InAlPAs (Cc)
functional: PBEsol
remark: without LO-TO splitting
highest-frequency Γ mode without LO–TO splitting: 427 cm-1

K₂SiGeH₆ (Pm, #6)
functional: PBEsol
remark: without LO-TO splitting
highest-frequency Γ mode without LO–TO splitting: 1848 cm-1

PdIn₃ (Pmmn, #59)
functional: PET-OMat-S (machine-learned potential)
remark: without LO-TO splitting
highest-frequency Γ mode without LO–TO splitting: 166 cm-1

LiBC (P6₃/mmc, #194)
functional: r²SCAN
remark: without LO-TO splitting
highest-frequency Γ mode without LO–TO splitting: 1183 cm-1
experimental value: highest zone-centre phonon 1180 cm⁻¹ (hexagonal, ordered B-C layers, infrared reflectivity)

Ti₃MoSi₂ (Fmm2, #42)
functional: MACE-MPA-0 (machine-learned potential)
remark: without LO-TO splitting
highest-frequency Γ mode without LO–TO splitting: 347 cm-1

RhSi3P2 (P1)
functional: r²SCAN
remark: without LO-TO splitting
highest-frequency Γ mode without LO–TO splitting: 529 cm-1

HPbSeCl (C2/m, #12)
functional: r²SCAN+rVV10
remark: without LO-TO splitting
highest-frequency Γ mode without LO–TO splitting: 2386 cm-1

ScNaTe₂ (P-42₁m, #113)
functional: LDA
remark: without LO-TO splitting
highest-frequency Γ mode without LO–TO splitting: 264 cm-1

TiSi₄C₅ (I-4, #82)
functional: HSE06
remark: without LO-TO splitting
highest-frequency Γ mode without LO–TO splitting: 835 cm-1

1T-NbSe₂, +0.75% strain applied along the [1-100] axis
functional: vdW-DF-cx
remark: without LO-TO splitting
highest-frequency Γ mode without LO–TO splitting: 303 cm-1

Ba₂WO₅ (Pnma, #62), +1.2% strain applied along the [100] axis
functional: r²SCAN
remark: without LO-TO splitting
highest-frequency Γ mode without LO–TO splitting: 840 cm-1

CaMgTi₂O₆ (R3, #146)
functional: r²SCAN
remark: without LO-TO splitting
highest-frequency Γ mode without LO–TO splitting: 747 cm-1

CdHg₃STe₃ (Amm2, #38), +1.6% biaxial strain parallel to (001), zero out-of-plane strain
functional: r²SCAN
remark: without LO-TO splitting
highest-frequency Γ mode without LO–TO splitting: 200 cm-1

PbVS₃ (Cmc2₁, #36)
functional: SevenNet-0 (machine-learned potential)
remark: without LO-TO splitting
highest-frequency Γ mode without LO–TO splitting: 426 cm-1

Ca₄Nb₂S₉ (P6₃/m, #176)
functional: MACE-MPA-0 (machine-learned potential)
remark: without LO-TO splitting
highest-frequency Γ mode without LO–TO splitting: 407 cm-1

ScPtCu2 (P4/mmm)
functional: PBEsol
remark: without LO-TO splitting
highest-frequency Γ mode without LO–TO splitting: 253 cm-1

La2Si4CN6 (Pnma)
functional: r²SCAN
remark: has imaginary modes; without LO-TO splitting
highest-frequency Γ mode without LO–TO splitting: 1033 cm-1

Na₂VOF₄ (C2/c, #15)
functional: r²SCAN+U
remark: without LO-TO splitting
highest-frequency Γ mode without LO–TO splitting: 1031 cm-1

CuO (P4₂/mmc, #131)
functional: r²SCAN
remark: without LO-TO splitting
highest-frequency Γ mode without LO–TO splitting: 537 cm-1
experimental value: CuO (monoclinic (tenorite), C2/c): highest zone-centre phonon 625 cm⁻¹ (powder, 300 K, Raman spectroscopy)

Mg₂GeO₄ (Fddd, #70)
functional: PBEsol
remark: without LO-TO splitting
highest-frequency Γ mode without LO–TO splitting: 769 cm-1
experimental value: Mg2GeO4 (Fd-3m): highest zone-centre phonon 777 cm⁻¹ (powder, Raman)

Zn₂(AsO₄)(OH) (Pnnm, #58)
functional: r²SCANh
remark: without LO-TO splitting
highest-frequency Γ mode without LO–TO splitting: 3794 cm-1
experimental value: highest zone-centre phonon 3540 cm⁻¹ (powder, FTIR transmission)

BaLaCuS₃ (Cmcm, #63)
functional: PBEsol
remark: without LO-TO splitting
highest-frequency Γ mode without LO–TO splitting: 307 cm-1

B₂S₃ (Cmc2₁, #36), +0.5% strain applied along the [100] axis
functional: PBEsol
remark: without LO-TO splitting
highest-frequency Γ mode without LO–TO splitting: 713 cm-1

GaAl₃As₂Sb₂ (P3m1, #156)
functional: r²SCAN
remark: without LO-TO splitting
highest-frequency Γ mode without LO–TO splitting: 369 cm-1